PbxZn1−xSe (x = 0.622) (space group Fm-3m), disordered solid solution
functional: r²SCAN+rVV10
remark: The cell didn't keep the structure that is given, since its atoms moved up to 1.2 Å from their sites, so its values are those of a distorted form
E_form: -0.60 eV per atom

C14 Laves phase ThMn2 (space group P63/mmc)
functional: r2SCAN meta-GGA
E_form: -0.02 eV per atom

K2MnSe2 (space group Ibam)
functional: r²SCAN+rVV10
E_form: -1.29 eV per atom

CVMo (space group P3m1), superlattice with a 3 + 3 repeat
functional: PET-MAD-S 1.6 (machine-learned potential)
E_form: -0.34 eV per atom

Zr3TiN4 (zirconium titanium nitride) (space group R-3m)
functional: GGA-PBEsol
E_form: -1.90 eV per atom

antifluorite Li2S
functional: r²SCAN0
E_form: -1.57 eV per atom
lab value: formation enthalpy -441.4 kJ/mol, or -1.525 eV/atom (298 K)

SrMgSnSe4 (space group Fdd2)
functional: GGA-PBEsol
E_form: -1.09 eV per atom

Ti3Ta3Si4 (titanium tantalum silicide) (space group Amm2)
functional: optB88-vdW
remark: doubtful: it includes the strain energy of another functional's geometry
E_form: -0.65 eV per atom

Cu4ZrTe4 (copper zirconium telluride) (space group I-42m)
functional: r²SCAN+rVV10
E_form: -0.36 eV per atom

Ti3ZrC4 (space group P-6m2)
functional: HSE06 hybrid DFT
remark: doubtful: it includes the strain energy of another functional's geometry
E_form: -0.82 eV per atom

Ca5Pd2Ge (calcium palladium germanide) (space group I4/mcm)
functional: r2SCAN meta-GGA
E_form: -0.63 eV per atom

GdCsSeS (space group P2/c), superlattice with a 2 + 2 repeat
functional: r2SCAN meta-GGA
remark: doubtful: it includes the strain energy of another functional's geometry
E_form: -2.04 eV per atom

Y2PdPt (space group Pmc21)
functional: r2SCAN meta-GGA
E_form: -1.15 eV per atom

K2Si2O5 (space group Cc)
functional: GGA-PBEsol
E_form: -2.58 eV per atom
lab value: formation enthalpy -2508.7 kJ/mol (monoclinic, 298 K)

ZnTbAsO (space group P4/nmm)
functional: r2SCAN meta-GGA
E_form: -2.06 eV per atom

NaPb2YBr8 (sodium lead yttrium bromide) (space group P2/m)
functional: r²SCAN+rVV10
E_form: -1.50 eV per atom